Computed values

When Cu13Fe2Ge2S16 (space group P-43m) is calculated with DFT-r2SCAN, the energy above hull is 31 meV/atom, the cohesive energy is 3.87 eV/atom, the states at Fermi level is 0.38 per eV per atom, the unenhanced Sommerfeld coefficient is 29.4 mJ/(mol K²) and the density is 4.58 g/cm³. Measurements on Cu13Fe2Ge2S16 (germanite, P-43n) find a density of 4.47 g/cm³.
We ran DFT-r2SCAN on K2RhOs3O12 (space group R-3m, #166) and found that its energy above hull is 52 meV/atom, its cohesive energy is 4.90 eV/atom, its states at Fermi level is 0.36 per eV per atom, its unenhanced Sommerfeld coefficient is 15.1 mJ/(mol K²), its density is 6.12 g/cm³ and its formation energy with spin-orbit coupling is -1.264 eV/atom.
We ran DFT-r2SCAN on Ni3In7 with Pd on 1 of 6 Ni sites and found that its volume change on forming from the elements is -9.50 %, its heat of formation is -0.228 eV/atom and its energy above competing phases is 0.0018 eV/atom.
When WMn5Al6Si6 (space group P4mm, #99) (double counting: fixed, bands: pbesol, kelvin: 600) is calculated with PBEsol+DMFT at 600 K with a fixed double counting, the magnetic ions' share of the states at the poorer edge of the gap by DMFT, taken as 0 if there is no gap or a wide band sets it is 0.00 % and the electronic heat capacity coefficient by DMFT is 5 mJ/(mol K²).
When Zr4Ti3 (space group P63/m, #176) is calculated with DFT-r2SCAN, the energy above hull is 53 meV/atom, the cohesive energy is 5.21 eV/atom, the states at Fermi level is 0.99 per eV per atom, the unenhanced Sommerfeld coefficient is 16.31 mJ/(mol K²) and the density is 5.79 g/cm³.
When La2AuAl6Ge4 (space group R-3m) is calculated with DFT-r2SCAN, the energy above hull is 0.0 meV/atom, the cohesive energy is 4.27 eV/atom, the states at Fermi level is 0.25 per eV per atom, the unenhanced Sommerfeld coefficient is 7.7 mJ/(mol K²), the density is 5.52 g/cm³ and the formation energy with spin-orbit coupling is -0.560 eV/atom.
We ran DFT-r2SCAN on Pt6AuGa (space group P4/mmm, #123) and found that its energy above hull is 55 meV/atom, its cohesive energy is 5.23 eV/atom, its states at Fermi level is 1.03 per eV per atom, its unenhanced Sommerfeld coefficient is 19.36 mJ/(mol K²), its density is 19.41 g/cm³ and its formation energy with spin-orbit coupling is -0.170 eV/atom.
When amorphous 85SiO2-15TiO2 (mol%) is calculated with r2SCAN+rVV10 (remark: a learned potential made the glass), the vibrational entropy at 300 K is 1.78 k_B per atom and the zero-point energy is 101 meV/atom.
When RbVCl3 (space group P63/mmc, #194) is calculated with r2SCAN+U+rVV10, the vibrational entropy (50 K) is 30.0 J/(mol K), the vibrational entropy (100 K) is 74.0 J/(mol K), the vibrational entropy (200 K) is 141.5 J/(mol K), the vibrational entropy (298 K) is 187.0 J/(mol K), the vibrational entropy (600 K) is 271.0 J/(mol K) and the vibrational entropy (1000 K) is 334.0 J/(mol K).
When Ti2ZnN (space group P63/mmc) is calculated with DFT-r2SCAN, the specific heat at 300 K is 0.479 J/(g K) and the electrons part of heat capacity is 1.6 J/(mol K).
When Pd2Ga (space group P63/mmc, #194) is calculated with DFT-r2SCAN, the energy above hull is 54 meV/atom, the cohesive energy is 4.27 eV/atom, the states at Fermi level is 0.23 per eV per atom, the unenhanced Sommerfeld coefficient is 1.62 mJ/(mol K²) and the density is 10.67 g/cm³.
We ran DFT-r2SCAN on CoNi2 (space group Immm, #71) and found that its isochoric heat capacity (50 K) is 9.6 J/(mol K), its isochoric heat capacity (100 K) is 37.2 J/(mol K), its isochoric heat capacity (200 K) is 61.5 J/(mol K), its isochoric heat capacity (298 K) is 68.4 J/(mol K), its isochoric heat capacity (600 K) is 73.2 J/(mol K) and its isochoric heat capacity (1000 K) is 74.1 J/(mol K).
When Ti3AlC4 (space group Pm-3m, #221) is calculated with DFT-r2SCAN, the volume at 300 K is 10.16 Å³/atom, the density at 300 K is 4.47 g/cm³, the static bulk modulus is 244 GPa, the bulk modulus at 0 K is 237 GPa, the bulk modulus at 300 K is 235 GPa and the heat capacity at constant pressure at 300 K is 146.4 J/(mol K).
We ran r2SCAN with the coupling to phonons on beta-Ga (remark: relaxed again into space group Cmcm) and found that its Sommerfeld coefficient γ in r2SCAN, with any correction for spin-orbit coupling is 1.48 mJ/(mol K²). When it is measured, the Sommerfeld coefficient is 1.53 mJ/(mol K²) (at a low temperature, from the heat capacity, on a sample frozen from supercooled liquid).
We ran r2SCAN+rVV10, harmonic, at constant volume on ordered Hg0.75Cd0.25Te (space group P-43m, #215) and found that its harmonic heat capacity at 298 K by r2SCAN is 49.0 J/(mol K).
We ran DFT-r2SCAN on AmBS3 (space group Pna21, #33) and found that its energy above hull is 33 meV/atom, its cohesive energy is 4.70 eV/atom, its states at Fermi level is 0.16 per eV per atom, its unenhanced Sommerfeld coefficient is 1.90 mJ/(mol K²), its density is 5.78 g/cm³ and its formation energy with spin-orbit coupling is -1.245 eV/atom.
When Y3Co7Pt2 (space group R-3m, #166) is calculated with PBEsol+DMFT, the electronic heat capacity coefficient γ is 99.20 mJ/(mol K²).
When CaV2O6 (space group C2/m, #12) is calculated with DFT-r2SCAN, the isochoric heat capacity (50 K) is 27.9 J/(mol K), the isochoric heat capacity (100 K) is 71.1 J/(mol K), the isochoric heat capacity (200 K) is 131.4 J/(mol K), the isochoric heat capacity (298 K) is 162.9 J/(mol K), the isochoric heat capacity (600 K) is 202.5 J/(mol K) and the isochoric heat capacity (1000 K) is 216.0 J/(mol K). As measured, it has a heat capacity of 166.8 J/(mol K) (single crystal, 298 K).
We ran r2SCAN, harmonic on YGa2 (space group P6/mmm) and found that its ratio of the lowest phonon gap's upper edge to its lower (1 if there is no gap) by r2SCAN is 1, its zero-point energy by r2SCAN is 27.5 meV per atom and its vibrational entropy at 298 K by r2SCAN is 110.4 J/(mol K).
We ran PBEsol+DMFT on LaNb2Al4 (space group I4/mmm) and found that its electronic heat capacity coefficient γ is 14.791 mJ/(mol K²).
When Ca2ZnAl6 (space group C2/m) is calculated with DFT-r2SCAN, the energy above hull is 84 meV/atom, the cohesive energy is 3.23 eV/atom, the states at Fermi level is 0.33 per eV per atom, the unenhanced Sommerfeld coefficient is 7.02 mJ/(mol K²) and the density is 2.84 g/cm³.
When Ba2PdCu2 (space group C2/m, #12) is calculated with DFT-r2SCAN, the energy above hull is 64 meV/atom, the cohesive energy is 3.40 eV/atom, the states at Fermi level is 0.49 per eV per atom, the unenhanced Sommerfeld coefficient is 5.75 mJ/(mol K²) and the density is 6.08 g/cm³.
We ran DFT-r2SCAN on Pd5Ag2Zn (space group I4/mmm, #139) and found that its energy above hull is 53 meV/atom, its cohesive energy is 3.63 eV/atom, its states at Fermi level is 0.62 per eV per atom, its unenhanced Sommerfeld coefficient is 11.76 mJ/(mol K²) and its density is 11.06 g/cm³.
When CuCo5Te8 (space group F-43m, #216) is calculated with DFT-r2SCAN, the energy above hull is 28 meV/atom, the cohesive energy is 3.39 eV/atom, the states at Fermi level is 0.25 per eV per atom, the unenhanced Sommerfeld coefficient is 8.1 mJ/(mol K²), the density is 7.47 g/cm³ and the formation energy with spin-orbit coupling is -0.124 eV/atom.
We ran DFT-r2SCAN on Nb5Ru6In (space group P2/m, #10) and found that its energy above hull is 64 meV/atom, its cohesive energy is 6.29 eV/atom, its states at Fermi level is 0.82 per eV per atom, its unenhanced Sommerfeld coefficient is 23.2 mJ/(mol K²) and its density is 10.34 g/cm³.
We ran PBEsol+DMFT on Nb7Mo (space group I4/mmm, #139) and found that its electronic heat capacity coefficient γ is 26.232 mJ/(mol K²).
We ran DFT-r2SCAN on Sc5S6 (space group C2/m) and found that its energy above hull is 0.0 meV/atom, its cohesive energy is 5.65 eV/atom, its states at Fermi level is 0.43 per eV per atom, its unenhanced Sommerfeld coefficient is 11.2 mJ/(mol K²) and its density is 3.31 g/cm³.
When CaFeO3 (space group Pnma, #62) is calculated with r2SCAN, harmonic, the ratio of the lowest phonon gap's upper edge to its lower (1 if there is no gap) by r2SCAN is 1, the zero-point energy by r2SCAN is 59.8 meV per atom, the vibrational entropy at 298 K by r2SCAN is 95.5 J/(mol K) and the harmonic heat capacity per volume at 298 K by r2SCAN is 3.17 MJ/(m³·K).
We ran DFT-r2SCAN on L12 Cu3Al (space group Pm-3m, #221) and found that its volume at 300 K is 12.26 Å³/atom, its density at 300 K is 7.37 g/cm³, its static bulk modulus is 151 GPa, its bulk modulus at 0 K is 147 GPa, its bulk modulus at 300 K is 142 GPa and its heat capacity at constant pressure at 300 K is 96.0 J/(mol K). In the lab, Cu3Al (phase not stated) shows a heat capacity of 96.4 J/(mol K) (298 K).
We ran DFT-r2SCAN on Sc2SbAs (space group P63/mmc) and found that its energy above hull is 9 meV/atom, its cohesive energy is 4.72 eV/atom, its states at Fermi level is 0.18 per eV per atom, its unenhanced Sommerfeld coefficient is 1.68 mJ/(mol K²), its density is 5.17 g/cm³ and its formation energy with spin-orbit coupling is -1.349 eV/atom.
We ran DFT-r2SCAN on La2RhIrSn4 (space group Amm2) and found that its energy above hull is 9 meV/atom, its cohesive energy is 4.99 eV/atom, its states at Fermi level is 0.44 per eV per atom, its unenhanced Sommerfeld coefficient is 8.24 mJ/(mol K²), its density is 8.70 g/cm³ and its formation energy with spin-orbit coupling is -0.798 eV/atom.
When Ru5Cu3 (space group P-6m2) is calculated with PBEsol+DMFT, the electronic heat capacity coefficient γ is 15.128 mJ/(mol K²).